formula, symmetry, system, experiment, method, remark, result
Sc2Te3, P21/m, -, -, r2SCAN+rVV10, -, electron mass (along a) 0.44 m_e; electron mass (along b) 0.62 m_e; electron mass (normal to the ab plane) 2.6 m_e
Ti2MnS6, No. 164, -, -, hybrid DFT (HSE06), -, calculated least direct gap 1.11 eV
AlIr3Sc4, No. 123, -, -, DFT (r2SCAN), -, colour CIELAB (L*) 72; colour CIELAB (a*) 7; colour CIELAB (b*) 14; colour CIELAB (C*) 16
4H-SiC, P63mc, interstitial F next to interstitial F, -, hybrid DFT (HSE06), the host may rearrange around F_i–F_i(+2), binding energy (positive if they attract) (Fermi level at the valence band's top) 1.38 eV
Dy3S2Cl5, No. 62, -, -, DFT (r2SCAN), -, shear modulus 19.8 GPa; Young's modulus 53.1 GPa; Poisson ratio 0.34; density 5.19 g/cm³; hydrostatic bulk modulus 53.2 GPa; universal anisotropy index 3.4
weberite-type TaY3O7, No. 20, Ta self-interstitial (Ta_i), -, hybrid DFT (HSE06), -, transition level above valence band (+5/+4) 3.43 eV; transition level below conduction band (+5/+4) 1.72 eV; transition level above valence band (+1/-1) 3.93 eV; transition level below conduction band (+1/-1) 1.22 eV
rubidium metaborate, No. 167, -, "volume = 16.12 Å³/atom (293 K, diffraction)", "MACE-MPA-0 (a learned potential that was trained on PBE), at its own relaxed structure and not DFT's", -, volume 17.3 Å³/atom
NiZnSiO4, No. 63, -, -, r2SCAN+U, -, elastic constant (C44) 81.9 GPa; elastic constant (C55) 39.0 GPa; elastic constant (C66) 67.2 GPa
In8As7P, No. 216, "O at the As position (OAs), Wyckoff position 4a (0, 0, 0)", -, hybrid DFT (HSE06), further charges may be stable, transition level above valence band (+1/0) 0.53 eV; transition level below conduction band (+1/0) 0.00 eV
In3Ni8Ag, No. 160, "(10-10) biaxial strain, ε = +0.5%", -, DFT (r2SCAN), -, lattice constant c 23.81 Å; density 9.532 g/cm³; mean distance to the nearest neighbour 2.531 Å; shortest distance from Ni to its first shell of neighbours 2.396 Å; longest distance from Ni to its first shell of neighbours 2.446 Å; strain normal to the (10-10) plane -0.590 %
Sc6Te3SeS2, C2/m, -, -, DFT (r2SCAN), -, field gradient Vzz (Se) -3.83 ×10²¹ V/m²; field gradient's asymmetry (Se) 0.08; field gradient Vzz (S) -1.14 ×10²¹ V/m²; field gradient's asymmetry (S) 0.07; quadrupole coupling size (S) 1.92 MHz; highest NQR line (S) 0.959 MHz
alpha-calcium pentafluoroaluminate, No. 15, F self-interstitial (F_i), -, hybrid DFT (HSE06), -, transition level above valence band (+1/0) 0.72 eV; transition level below conduction band (+1/0) 8.91 eV; transition level above valence band (0/-1) 2.94 eV; transition level below conduction band (0/-1) 6.69 eV
wolframite InNbO4(010)/rhombohedral Ba2PCl(0001) stack, -, -, -, r2SCAN+rVV10, -, work of separation 0.602 J/m²; shortest distance across 2.45 Å; interface dipole -0.455 eV
LiTa3O8, C2/c, -, -, G₀W₀@r2SCAN, -, calculated band gap by G0W0 5.37 eV
Ca3Fe2Re2O12, P1, -, -, r2SCAN+U, -, magnetic moment 0.00 μB/atom
Al6AuCuY2, No. 99, -, -, PBEsol + spin-orbit coupling, -, highest phonon energy 49 meV